{"compound": "rhombohedral MgRh4Ga3", "space_group": "R-3m", "method": "DFT (r2SCAN)", "remark": "metallic, and in good metals electrons carry most of the heat", "electronic thermal conductivity by Wiedemann Franz at 300 K [W/(m K)]": 170, "bulk over shear modulus": 2.03, "longitudinal sound speed [km/s]": 5.70, "transverse sound speed [km/s]": 3.11, "mean sound speed [km/s]": 3.46, "Debye temperature [K]": 431, "minimum lattice thermal conductivity [W/(m K)]": 1.2}
{"compound": "monoclinic ordered In0.25Ga0.75N", "space_group": "Cm", "method": "GW (G₀W₀@r²SCAN)", "computed least direct gap [eV]": 2.31, "quasiparticle weight at valence top": 0.77, "quasiparticle weight at conduction bottom": 0.81, "computed band gap with spin-orbit coupling [eV]": 2.31, "computed least direct gap with spin-orbit coupling [eV]": 2.31, "experiment": "In0.25Ga0.75N (alloy, wurtzite, P63mc): band gap = 2.71 eV (film, spectroscopic ellipsometry); In0.25Ga0.75N (alloy, P63mc): band gap = 2.55 eV (film, 105 nm, 295 K, optical transmission)"}
{"compound": "monoclinic Ag2Al2GeO6", "space_group": "C2/m", "system": "conduction-band electrons", "method": "HSE06 + SOC", "highest power factor over relaxation time (300 K) [×10¹⁰ W/(m K² s)]": 3.3, "highest power factor over relaxation time (600 K) [×10¹⁰ W/(m K² s)]": 9.2, "highest power factor over relaxation time (900 K) [×10¹⁰ W/(m K² s)]": 17}
{"compound": "tetragonal K2BaFeO4", "space_group": "I-4", "method": "r²SCAN+U", "energy above hull [meV/atom]": 63, "density [g/cm³]": 3.84}
{"compound": "tetragonal Mn2Ge", "space_group": "I4/mmm", "method": "DFT (r2SCAN)", "bulk modulus [GPa]": 85}
{"compound": "tetragonal ordered Mg0.5Zn0.5Se", "space_group": "I-42d", "system": "Tb-on-Zn substitution", "method": "r²SCAN+rVV10 with HSE06 band edges", "remark": "further charges may be stable; 4f levels left out", "transition level above valence band (+1/-1) [eV]": 2.93, "transition level below conduction band (+1/-1) [eV]": 0.13}
{"compound": "rhombohedral Hf2S3", "space_group": "R-3m", "method": "r²SCAN+rVV10", "density of states within about 0.2 eV of the Fermi level [states/eV per atom]": 0.270}
{"compound": "orthorhombic Ba3Mg2In", "space_group": "Cmmm", "method": "DFT (r2SCAN)", "energy of formation [eV per atom]": -0.22}
{"compound": "Nb2Se", "space_group": "P4/nmm", "system": "sheet, 1 layer", "method": "rev-vdW-DF2", "work function [eV]": 4.17}
{"compound": "rhombohedral Ti4NbS8", "space_group": "R-3m", "method": "DFT (r2SCAN)", "elastic constant (C11) [GPa]": 172, "elastic constant (C12) [GPa]": 46.0, "elastic constant (C13) [GPa]": 49.8, "elastic constant (C33) [GPa]": 137, "elastic constant (C44) [GPa]": 58.4, "elastic constant (C14) [GPa]": -14.6}
{"compound": "orthorhombic La3Rh4P4", "space_group": "Immm", "method": "DFT (r2SCAN)", "reflectance (450 nm) [%]": 44, "reflectance (550 nm) [%]": 44, "reflectance (633 nm) [%]": 49, "reflectance (650 nm) [%]": 48}
{"compound": "monoclinic Am(BF4)2", "space_group": "C2/m", "method": "hybrid DFT (HSE06)", "computed least direct gap [eV]": 3.38, "computed band gap with spin-orbit coupling [eV]": 2.58}
{"compound": "tetragonal Cs2GeI4 (100) surface", "space_group": "I4/mmm", "system": "film thickness 14.5 Å", "method": "HSEsol", "remark": "doubtful: it includes the strain energy of another functional's geometry", "surface energy [J/m²]": 0.12}
{"compound": "In3SnO6", "space_group": "R-3", "method": "DFT (r2SCAN)", "mean phonon frequency [cm-1]": 288, "Debye temperature of the mean phonon frequency [K]": 552, "widest phonon gap [cm-1]": 35, "zero point energy [meV/atom]": 53.5, "isochoric specific heat at 298 K [J/(g K)]": 0.372}
{"compound": "monoclinic BaTeF", "space_group": "C2/m", "system": "calculated at 300 K", "method": "r²SCAN+rVV10", "median free path (heat carriers) [nm]": 15, "median speed (heat carriers) [km/s]": 1.8, "median lifetime (heat carriers) [ps]": 7.8}
{"compound": "orthorhombic Ga5As3S3", "space_group": "Pmm2", "method": "DFT (r2SCAN)", "elastic constant (C44) [GPa]": 28.9, "elastic constant (C55) [GPa]": 43.0, "elastic constant (C66) [GPa]": 15.2}
{"compound": "triclinic ZnTiO3", "space_group": "P-1", "system": "biaxially strained by +2% in the (001) plane, cell otherwise fixed", "method": "DFT-PBEsol", "remark": "without LO-TO splitting", "top optical phonon [cm⁻¹]": 831}
{"compound": "Ga2O3", "space_group": "Pbcn", "system": "Ga vacancy, in the growth that favours it most", "method": "r²SCAN with HSE06 band edges", "remark": "further charges may be stable", "formation energy with Fermi level at valence band top (charge +1) [eV]": 3.54, "formation energy with Fermi level at valence band top (charge 0) [eV]": 5.53, "formation energy with Fermi level at valence band top (charge -1) [eV]": 7.30, "formation energy with Fermi level at valence band top (charge -2) [eV]": 9.14, "formation energy with Fermi level at valence band top (charge -3) [eV]": 11.52}
{"compound": "monoclinic CaLaAgSe3 (010) surface", "space_group": "P2_1/m", "system": "film thickness 8.3 Å", "method": "hybrid DFT (HSE06)", "computed smallest direct gap [eV]": 3.058}
{"compound": "monoclinic AlAu3O6", "space_group": "C2/m", "system": "uniaxial strain ∥ [010]: +0.5%", "method": "DFT-PBEsol", "remark": "doubtful: two programs disagree under PBEsol", "volume [Å³ per atom]": 12.4}
{"compound": "orthorhombic LaBiF6", "space_group": "Amm2", "method": "DFT (r2SCAN)", "remark": "has imaginary modes", "most imaginary phonon frequency [cm-1]": -27, "highest phonon frequency [cm-1]": 465, "highest longitudinal phonon frequency at gamma [cm-1]": 460}
{"compound": "hexagonal Y3Mg3IrPdCu (11-20) surface", "space_group": "P-6", "system": "Y termination above Mg", "method": "DFT (r2SCAN)", "work function [eV]": 3.04}
{"compound": "tetragonal ZrPd4In3", "space_group": "P4/mmm", "method": "DFT (r2SCAN)", "unscreened plasma energy of free electrons [eV]": 4.81, "least unscreened plasma energy over polarisations [eV]": 4.48, "lowest plasmon [eV]": 12.18, "sunlight absorbed by an opaque piece [%]": 44, "daylight through a 10 nm film [%]": 27, "width of hyperbolic range [eV]": 0.00}
{"compound": "melt-quenched amorphous (HfO2)0.75(TiO2)0.16(SrO)0.09", "method": "r²SCAN+rVV10", "remark": "a learned potential made the glass", "density [g/cm³]": 8.17}
{"compound": "Fm-3m ErSb(100) on P63/mmc PtSn(10-11)", "method": "r²SCAN+rVV10", "work of separation [J/m²]": 2.07, "shortest distance across [Å]": 2.68, "contact potential [eV]": -0.77}
{"compound": "tetragonal Cs2IrO2Cl4", "space_group": "I4/mmm", "method": "r²SCAN+rVV10", "net moment [μB per atom]": 0.11}
{"compound": "monoclinic C7H4IN", "space_group": "P2_1/c", "method": "r²SCAN+rVV10", "mean Bader basin volume (C) [Å³]": 10.9, "mean Bader basin volume (H) [Å³]": 6.5, "mean Bader basin volume (N) [Å³]": 22.9, "mean Bader basin volume (I) [Å³]": 43.5}
{"compound": "tetragonal MnFe8", "space_group": "I4/mmm", "method": "DFT (r2SCAN)", "shear modulus [GPa]": 59}
{"compound": "TiO2(100) [P4_2/mnm]/cubic LaAlO3(110) heterojunction", "method": "r²SCAN+rVV10 with HSE06 band edges", "valence offset (film less substrate) [eV]": -0.000475, "conduction offset (film less substrate) [eV]": -1.49}
{"compound": "monoclinic AlVO4", "space_group": "C2/m", "system": "Ni-on-vanadium substitution", "method": "r²SCAN with HSE06 band edges", "remark": "further charges may be stable", "unpaired electrons (charge +2)": 1, "unpaired electrons (charge 0)": 1, "unpaired electrons (charge -2)": 3}
{"compound": "triclinic BaCoP2O7 (010) surface", "space_group": "P-1", "system": "CoO2 termination above O, from the bulk band edges", "method": "hybrid DFT (HSE06)", "surface electron affinity [eV]": 2.13}
{"compound": "monoclinic TaVGe4", "space_group": "C2/m", "method": "DFT (r2SCAN)", "permittivity at 633 nm (ε1)": 9.2, "permittivity at 633 nm (ε2)": 24}